Within r2SCAN, Sr2NiPdAl4 in Amm2 is found to have an energy above hull of 10 meV/atom, a cohesive energy of 3.90 eV/atom, a states at Fermi level of 0.42 per eV per atom, an unenhanced Sommerfeld coefficient of 8.00 mJ/(mol K²) and a density of 4.29 g/cm³.
Within r2SCAN, Zr3Co2Ga4 in C2/m, no. 12 is found to have an energy above hull of 35 meV/atom, a cohesive energy of 4.75 eV/atom, a states at Fermi level of 0.44 per eV per atom, an unenhanced Sommerfeld coefficient of 9.36 mJ/(mol K²) and a density of 7.38 g/cm³.
Sr3SeTe2 in P-3m1, no. 164 was studied in r2SCAN, where its entropy at 298.15 K equals 265.20 J/(mol K).
Pt5Al3 with Cu on 2 of 20 Pt sites was studied in r2SCAN, where its volume change on forming from the elements equals -6.22 %, its heat of formation equals -0.9178 eV/atom and its energy above competing phases equals 0.0132 eV/atom.
Within r2SCAN+rVV10, Ba2Bi2O2S3 in C2/m, no. 12 is found to have a vibrational entropy (50 K) of 47.7 J/(mol K), a vibrational entropy (100 K) of 123.3 J/(mol K), a vibrational entropy (200 K) of 239.4 J/(mol K), a vibrational entropy (298 K) of 318.6 J/(mol K), a vibrational entropy (600 K) of 468.0 J/(mol K) and a vibrational entropy (1000 K) of 580.5 J/(mol K).
Rh3ZnC in Pm-3m, no. 221 was studied in r2SCAN, where its energy above hull equals 79 meV/atom, its cohesive energy equals 5.18 eV/atom, its states at Fermi level equals 0.69 per eV per atom, its unenhanced Sommerfeld coefficient equals 8.10 mJ/(mol K²) and its density equals 10.01 g/cm³.
Within r2SCAN, Sr2Ag4InGa3 in P-4m2 is found to have an energy above hull of 45 meV/atom, a cohesive energy of 2.92 eV/atom, a states at Fermi level of 0.44 per eV per atom, an unenhanced Sommerfeld coefficient of 10.4 mJ/(mol K²) and a density of 6.82 g/cm³.
RbRa4F10 in I4/mmm was studied in r2SCAN, where its energy above hull equals 58 meV/atom, its cohesive energy equals 4.63 eV/atom, its states at Fermi level equals 0.96 per eV per atom, its unenhanced Sommerfeld coefficient equals 34.0 mJ/(mol K²), its density equals 5.96 g/cm³ and its formation energy with spin-orbit coupling equals -3.616 eV/atom.
SrAl4Sb2O12 in I4/m was studied in r2SCAN, where its isochoric heat capacity (50 K) equals 32 J/(mol K), its isochoric heat capacity (100 K) equals 93 J/(mol K), its isochoric heat capacity (200 K) equals 232 J/(mol K), its isochoric heat capacity (298 K) equals 323 J/(mol K), its isochoric heat capacity (600 K) equals 426 J/(mol K) and its isochoric heat capacity (1000 K) equals 456 J/(mol K).
Within r2SCAN, Pt3In2 with 2/8 of the In sublattice occupied by Zn is found to have a volume change on forming from the elements of -1.16 %, a heat of formation of -0.533 eV/atom and an energy above competing phases of 0.040 eV/atom.
Within r2SCAN, AgTeSe2 in I4mm, no. 107 is found to have an energy above hull of 69 meV/atom, a cohesive energy of 2.55 eV/atom, a states at Fermi level of 0.30 per eV per atom, an unenhanced Sommerfeld coefficient of 2.84 mJ/(mol K²), a density of 6.73 g/cm³ and a formation energy with spin-orbit coupling of 0.004 eV/atom.
Within PBEsol+DMFT, a (110) slab of Pt2Ni3Al5 in P4/mmm, no. 123 (8.3 Å film) is found to have an electronic heat capacity coefficient γ of 10.39 mJ/(mol K²).
CaSnN2 in R-3m, no. 166 was studied in r2SCAN, quasi-harmonic to first order, at constant pressure, with the electrons' part, if any, where its heat capacity at constant pressure at 300 K by r2SCAN equals 80.8 J/(mol K).
Within r2SCAN+rVV10, CaYAsSe in R3m, no. 160 is found to have a vibrational entropy (50 K) of 11.6 J/(mol K), a vibrational entropy (100 K) of 44.8 J/(mol K), a vibrational entropy (200 K) of 100.4 J/(mol K), a vibrational entropy (298 K) of 137.6 J/(mol K), a vibrational entropy (600 K) of 205.2 J/(mol K) and a vibrational entropy (1000 K) of 256.0 J/(mol K).
Within r2SCAN, MgRhPd14 in Amm2, no. 38 is found to have an energy above hull of 37 meV/atom, a cohesive energy of 4.13 eV/atom, a states at Fermi level of 1.10 per eV per atom, an unenhanced Sommerfeld coefficient of 41.6 mJ/(mol K²) and a density of 11.22 g/cm³.
α-AgGaO2 in R-3m was studied in r2SCAN, where its volume at 300 K equals 12.10 Å³/atom, its density at 300 K equals 7.19 g/cm³, its static bulk modulus equals 157 GPa, its bulk modulus at 0 K equals 152 GPa, its bulk modulus at 300 K equals 150 GPa and its heat capacity at constant pressure at 300 K equals 80.4 J/(mol K). In the lab, AgGaO2 (R-3m) shows a bulk modulus of 169 GPa (3-layer polytype, powder, synchrotron XRD to 9.7 GPa). In the lab, AgGaO2 (Pna21) shows a volume of 13.59 Å³/atom (293 K, diffraction).